| Compound | Symmetry | Case | experiment | Method | Remark | Result |
|---|---|---|---|---|---|---|
| GaHf₆Sb₂ | No. 189 | - | - | r²SCAN | - | shortest Hf–Ga distance 2.67 angstrom; shortest Hf–Sb distance 2.90 angstrom |
| Y2Nb2CSi2 | C2/m | - | - | PET-OMat-S (machine-learned potential) | - | V/N 18.8 Å3/atom |
| MoN | P63/mmc | dilute Ta solute on Mo's site | - | r²SCAN | - | solution energy at the solubility limit -0.32 eV; volume change ΔV 1.5 Å³ per solute atom |
| HfSiO₄ | No. 141 | diffusion of interstitial As, zircon-type, q=+3 | - | r²SCAN | - | 3D migration barrier 1.43 eV |
| tiemannite (HgSe) | - | - | highest zone-centre phonon = 133 cm⁻¹ (90 K, Raman scattering) | PBEsol+D3(BJ) | without LO-TO splitting | ω_max(Γ) 137 1/cm |
| HfNa₂Se₂S | No. 12 | - | - | r²SCAN | - | V/N 22.6 Å3/atom |
| Ga | No. 71 | - | Ga (Cmcm): volume = 18.63 Å³/atom (220 K, diffraction) | the learned potential PET-MAD, at its own relaxed structure and not DFT's | - | volume V after geometry optimisation with a machine-learned force field 19.97 Å3/atom; formation energy from a machine learning potential at its own optimized geometries 0.014 eV per atom; energy relative to competing phases from a machine-learning potential at its own optimized geometries 14 meV/atom |
| CuPd₃ | No. 194 | - | - | r²SCAN | - | hydrostatic bulk modulus 174 GPa |
| chalcopyrite AlGaP₂ | - | P-on-Ga antisite defect | - | HSE | - | (+/2+) double donor level above the valence band 1.16 eV; (+/2+) double donor level below the conduction band 1.13 eV; (0/+) donor level above the valence band 1.54 eV; (0/+) donor level below the conduction band 0.75 eV; (−/0) acceptor level above the valence band 2.05 eV; (−/0) acceptor level below the conduction band 0.23 eV |
| Ga₂Ni₄Y₃ | No. 12 | - | - | r²SCAN | - | product of resistivity and electron mean free path along the least favourable axis 28.4 ×10⁻¹⁶ Ω m² |
| BIBO (BiB₃O₆) | - | neutral O vacancy defect, O-rich regime | - | r²SCAN | - | E_form 4.88 eV |
| amorphous La2Hf2O7 | - | In on Hf's site, mean over sites, Fermi level at the valence band's top, against tetragonal In and hcp Hf | - | r²SCAN | the same calculation in HSE06 failed its lab check; a learned potential made the glass | defect formation energy (q = 0) 7.77 eV; defect formation energy (q = -1) 8.03 eV; defect formation energy (q = -2) 12.05 eV; defect formation energy (q = -3) 15.01 eV |